formula & space group & system & theory & result & lab value \\
\hline
SmThN2 & R-3m & - & DFT-r2SCAN & volumetric mass density 10.15 g/cc; decomposition energy (negative if stable) 4 meV atom⁻¹; N(E$_F$) 0.28 per eV per atom & - \\
tetragonal AlCdLiP$_2$ & P$\bar{4}$m2, No. 115 & - & r2SCAN+rVV10 & volume 19.0 Å³/atom & - \\
defect chalcopyrite zinc indium selenide & - & - & DFT-r2SCAN & volume 27.5 Å³/atom & volume = 26.60 Å³/atom (diffraction) \\
tetragonal TaTiGe$_2$ & P4mm, No. 99 & - & DFT-PBEsol & volumetric mass density 9.615 g/cc; ⟨d$_{NN}$⟩ 2.643 Å; cell parameter a 3.471 Å; c 5.363 Å; mean bond length between the Ta site and its 10 nearest neighbours 2.768 Å & - \\
orthorhombic Ni$_5$Ta$_6$B$_4$ & Imm2, No. 44 & - & DFT-PBE & formation enthalpy -0.55 eV per atom & - \\
tetragonal BiCa$_5$Sb$_2$ & I4/mcm, No. 140 & - & r2SCAN+rVV10 & volumetric mass density 4.42 g/cc; decomposition energy (negative if stable) 107 meV atom⁻¹; cohesive energy 3.44 eV per atom & - \\
tetragonal NbBa$_2$TlO$_6$ & P4mm, No. 99 & - & DFT-HSE06 & formation enthalpy -2.40 eV per atom & - \\
rhombohedral chromium trichloride & R$\bar{3}$, No. 148 & nanosheet, 2 layers thick & DFT (LDA) & cleaving energy 0.24 J m⁻² & - \\